Simulation summary

* hexagonal SrBrCl (P-62m): DFT (r2SCAN) cell volume per atom 27.5 Å³ per atom
* orthorhombic perovskite potassium niobium oxide: r2SCANh net magnetic moment μ 0.00 μ_B/atom
* monoclinic NbNS (P21/m): r2SCAN, of the electrons alone, at long wavelengths n_max − n_min 1.333, refraction index 3.447
* monoclinic NaLiGa2Te4 (C2/c): r2SCAN+rVV10 density ρ 4.71 g/cc, decomposition energy ΔE_d (compound minus competing phases) 70 meV/atom, E_coh per atom 3.00 eV atom⁻¹
* zincblende magnesium telluride: hybrid DFT (HSE06) calculated band gap E_g 3.10 eV; vs expt.: band gap = 3.5 eV (quoted in the Experimental column of Table 1)
* cubic Ba2OsH6 (Fm-3m): DFT (r2SCAN) density ρ 5.98 g/cc, E_coh per atom 3.56 eV atom⁻¹
* NaBaPo3 (Cmcm), no spin: r2SCAN+rVV10 cell volume per atom 40.7 Å³ per atom
* monoclinic Sr3MnCrN4 (C2): r2SCAN+rVV10 density ρ 5.15 g/cc, decomposition energy ΔE_d (compound minus competing phases) 131 meV/atom, E_coh per atom 4.46 eV atom⁻¹
* tetragonal Na2ZnSnS4: r2SCAN, of the electrons alone, at long wavelengths n_max − n_min 0.005, refraction index 2.100
* rorisite (CaClF) (P4/nmm): AFQMC on cohesion (with the RPA's size correction) E_coh (AFQMC) 4.87 eV atom⁻¹, fraction of the cohesive energy due to electron correlation 23 %
* rhombohedral Mn4P2S (R-3m): r2SCAN+rVV10 calculated E_g^dir 0.81 eV
* monoclinic Mg2ZnCl6 (C2/m), freestanding sheet, 1-layer slab: PBE+D3(BJ) energy of cleavage 0.20 J/m²
* tetragonal cesium chromium trichloride (I4/mmm): DFT (r2SCAN) cell volume per atom 79.8 Å³ per atom; vs expt.: CsCrCl3 (P63mc): volume = 28.38 Å³/atom (diffraction)
* orthorhombic LaGeH (Cmcm): r2SCAN with the coupling to phonons electronic heat capacity coefficient γ_el (r2SCAN functional) 1.30 mJ/(mol K²)
* rhombohedral La2NiPtO6 (R-3): r2SCAN+U net magnetic moment μ 0.00 μ_B/atom
* Hg2GeSe4 (Pc): r2SCAN+rVV10, averaged at 300 K average hole effective mass 0.57 m_0
* orthorhombic AgVOF5 (Imm2): r2SCAN+rVV10 formation energy per atom -2.27 eV atom⁻¹
* rhombohedral K4SCl2 (R-3m): r2SCAN+rVV10 density ρ 1.71 g/cc, decomposition energy ΔE_d (compound minus competing phases) 82 meV/atom, E_coh per atom 3.11 eV atom⁻¹
* tetragonal Ti7Ru4Cu4 (I4/mmm): PBE, from the Fermi surface ⟨ħω_p⟩ 2.89 eV
* rhombohedral Li2Al3O4N (R-3m): DFT (r2SCAN) density ρ 3.56 g/cc, decomposition energy ΔE_d (compound minus competing phases) 37 meV/atom, E_coh per atom 5.67 eV atom⁻¹
* cubic LuCu4Ga (F-43m): PBEsol, quasi-harmonic to first order average linear thermal expansion coefficient at 300 K (PBEsol) 14.7 ×10⁻⁶ K⁻¹, DFT-PBEsol average linear TEC in the range 300–1000 K 15.2 ×10⁻⁶ K⁻¹, thermodynamic Gruneisen parameter γ_th from PBEsol at T = 300 K 1.97, PBEsol temperature derivative of pressure at constant volume at 300 K 5.58 MPa/K
* tetragonal In2GaAlAs4 (P-42m), keeping the In2GaAlSb4 lattice: B3LYP calculated band gap E_g 0.00 eV
* KTaO3 (Pm-3m): r2SCAN+rVV10 density ρ 7.05 g/cc, decomposition energy ΔE_d (compound minus competing phases) -96 meV/atom, E_coh per atom 6.55 eV atom⁻¹; vs expt.: density = 7.012 g/cm³ (cubic perovskite)
* rhombohedral chlorate of potash (R3m): hybrid DFT (HSE06) calculated band gap E_g 7.07 eV; vs expt.: KClO3 (P21/m): band gap = 8.0 eV (reflection and photoemission yield spectra)
* hexagonal InGaSe2 (P63mc), freestanding sheet, 2L: PBE+D3(BJ) energy of cleavage 0.30 J/m²
* tetragonal Ti2Rh (I4/mmm): DFT (r2SCAN) formation energy per atom -0.67 eV atom⁻¹
* tetragonal CaCuO2 (P4/mmm), +2% biaxial strain in (100), no Poisson relaxation: PBE+D3(BJ) (remark: doubtful) mean in-plane stress σ_∥ (positive = tensile) 5.013 GPa
* tetragonal InAl2P3 (I-4m2), keeping the GaAl2P3 lattice: DFT-PBEsol calculated direct band gap 1.567 eV
* hexagonal YCo2 (P63/mmc): DFT (r2SCAN) formation energy per atom -0.08 eV atom⁻¹
* monoclinic Hf(AsO4)Cl (P21/m): DFT (r2SCAN) formation energy per atom -2.25 eV atom⁻¹
* tetragonal germanium(IV) sulfide (I-42d), start: r²SCAN: G0W0 from r2SCAN minimum direct G0W0 band gap (r2SCAN starting point) 4.27 eV, direct QP gap minus fundamental QP gap (G_0W_0 from r2SCAN) 0.18 eV
* cubic perovskite AgCoF3: r2SCAN+U fit to orders, Monte Carlo Néel point from a spin-model fit to magnetic orders 154 K